Ba2Sr3Ca5 [C2/c] | r2SCAN | convex hull distance ΔE_hull: 42 meV atom⁻¹ | E_coh: 1.95 eV/atom | density: 2.35 g cm⁻³
cubic Co2MnSi(110) grown on orthorhombic Sr2Ta2O7(010) | r2SCAN+rVV10 | shortest film–substrate distance: 2.08 Å | interface dipole: 1.23 eV
IrCuIn2 [Amm2] | r2SCAN | reflectivity for light of wavelength 450 nm: 52 % | reflectivity for light of wavelength 550 nm: 55 % | reflectivity for light of wavelength 633 nm: 59 % | reflectivity for light of wavelength 650 nm: 60 %
LuZnBe(PO4)F4 [Pmma] | HSE06 | computed band gap E_g: 6.28 eV
L12 CoPt3, point defect Pd_Co, sublattice concentration 1/8 | BEEF-vdW | mean density of states in a window of roughly ±0.4 eV centred on E_F: 1.281 states/eV per atom | spin polarisation near the Fermi level: -38.42 % | largest on-site spin moment: 2.005 Bohr magnetons
Cu3NiO6 [Cmmm] | r2SCAN | computed band gap E_g: 0.00 eV
SrCO3 [R32] | HSE06 | cell volume per atom: 14.6 Å³/atom [lab value: SrCO3 (Pnma): volume = 12.95 Å³/atom (diffraction)]
AgCuHgSiS4 [I-4] | r2SCAN with spin–orbit coupling (remark: The undoped crystal's own electrons and holes change the coefficient by 10 μV/K or more up to 10¹⁸ per cm³ at 600 K and up to 10¹⁹ at 900 K, and the second set's often at heavier doping and lower temperature too. Those values, of which some even have their sign reversed, hang on the gap, and on giving electrons and holes the same relaxation time. r2SCAN usually makes a gap too narrow. HSE06 gives these bands a gap of 1.45 eV) | intrinsic S at T = 600 K (DOS scattering model): -469 μV K⁻¹ | intrinsic S at T = 900 K (DOS scattering model): -292 μV K⁻¹
RbCdRuBr6 [C2] | r2SCAN+rVV10 | electron effective mass: 25.00 m_e
NbWReS6 [P1] | HSE06+D3 | cell volume per atom: 16.9 Å³/atom
SrHI3O9 [P21/c] | r2SCAN, corrected for spin-orbit coupling | ΔH_f: -0.90 eV/atom
Sr2Pt4Bi3Sb [P-4m2] | r2SCAN+rVV10 | ΔH_f: -0.64 eV/atom